DFT results

When CaI<sub>6</sub>Sc<sub>2</sub> in P312 is calculated with r2SCAN+rVV10, the density ρ is 4.51 g/cm³ and the E<sub>coh</sub> is 3.60 eV atom⁻¹.
When AlGeNaO<sub>4</sub> in Pmc2<sub>1</sub> is calculated with r2SCAN meta-GGA, the density ρ is 4.79 g/cm³, the decomposition energy ΔE<sub>d</sub> (compound minus competing phases) is 31 meV per atom and the E<sub>coh</sub> is 5.25 eV atom⁻¹.
When unstrained BiSCl (Pnma) is measured, the band gap is 1.89 eV (experimental value quoted from Springer Materials). We ran DFT (PBE) on demicheleite-(Cl) (bismuth thiochloride) in Pnma (+3% biaxial strain in the (001) plane) and found that its calculated E<sub>g</sub>^dir is 1.763 eV.
We ran a calculation of effective masses (r2SCAN on HSE06's structure, without spin-orbit coupling) on Cd<sub>2</sub>GaS<sub>4</sub>Y in P-3m1 and found that its hole effective mass in the lightest direction is 0.84 m₀, its m<sub>h</sub>* along the heaviest direction is 1.18 m₀, its splitting between the top two valence bands at the VBM is 1.31 eV, its smallest splitting between the lowest and next conduction bands near the conduction band minimum is 1.38 eV and its minimum vertical separation between the two highest valence bands near the VBM (r2SCAN) is 0.98 eV.
When Mo5Te7Se3 in Cm is calculated with r2SCAN+rVV10, the mean atomic volume is 24 Å³ per atom.
When LuNiC2 in Amm2 is calculated with DFT (PBE), the magnetization M is 0.0 μB per atom.
In the lab, AgF3Mg (Pm-3m) shows a = 3.918 Å (powder). We ran DFT (PBEsol) on cubic perovskite AgF<sub>3</sub>Mg and found that its density ρ is 5.226 g/cm³, its mean nearest-neighbour (NN) spacing is 2.121 Å, its lattice constant a is 3.917 Å and its average distance from the Ag site to its 12 nearest neighbors is 2.770 Å.
We ran PET-OMat-S (machine-learned potential) on HfSiTi in F-43m and found that its mean atomic volume is 21 Å³ per atom.
When Os<sub>2</sub>Rh in P6<sub>3</sub>/mmc is calculated with DFT-LDA, the inverse absorption coefficient α⁻¹ at 30.4 nm from time-dependent density functional theory is 17.1 nm, the inverse absorption coefficient α⁻¹ at 58.4 nm from time-dependent density functional theory is 3.6 nm, the TDDFT reflectance at 30.4 nm is 1.59 % and the TDDFT reflectance at 58.4 nm is 35.5 %.
When CsSbZn in P6<sub>3</sub>/mmc is calculated with r2SCAN meta-GGA, the r2SCAN electronic dielectric constant is 9.30.
We ran DFT (PBEsol) on BaRh2 in P4332 and found that its density ρ is 7.79 g/cm³ and its N(E<sub>F</sub>) is 0.76 per eV per atom.
We ran r2SCAN meta-GGA on BF<sub>8</sub>Nb in Fmm2 and found that its calculated VBM–CBM gap is 5.5 eV.
When marcasite-type ruthenium ditelluride is calculated with r2SCAN+rVV10, the G is 77 GPa and the E is 191 GPa.
Experiment gives SrGe (Cmcm) a volume of 28.46 Å³/atom (diffraction). When CrB-type strontium monogermanide is calculated with DFT (PBEsol), the mean atomic volume is 28 Å³ per atom.
We ran r2SCAN meta-GGA on AgBrIn<sub>2</sub>S<sub>3</sub> in Imm2 and found that its magnetization M is 0.0 μB per atom.
We ran r2SCAN meta-GGA on Y6Co2In in Immm and found that its density ρ is 5.47 g/cm³, its decomposition energy ΔE<sub>d</sub> (compound minus competing phases) is 5 meV per atom, its E<sub>coh</sub> is 4.29 eV atom⁻¹ and its N(E<sub>F</sub>) is 0.67 per eV per atom.